First-principles data

Task: estimate the HSE06 hybrid DFT result for a random solid solution of SnS<sub>0.25</sub>Se<sub>0.75</sub> (Pnma, No. 62).
Answer: theoretical E<sub>g</sub> (with SOC) 1.05 eV, theoretical E<sub>g</sub>^dir 1.34 eV and theoretical band-gap bowing 0.02 eV
Experiment gives undoped SnS0.25Se0.75 (alloy, Pnma) a band gap of 0.94 eV (300 K) and a band gap of 0.99 eV (77 K).

Task: estimate the HSE06 hybrid DFT result for a random solid solution of BN<sub>0.929</sub>As<sub>0.071</sub> (P6<sub>3</sub>/mmc, No. 194) (remark: The cell didn't keep the structure that is given, since its atoms moved up to 2.0 Å from their sites and it was strained by 18%, so its values are those of a distorted form).
Answer: theoretical E<sub>g</sub> (with SOC) 4.09 eV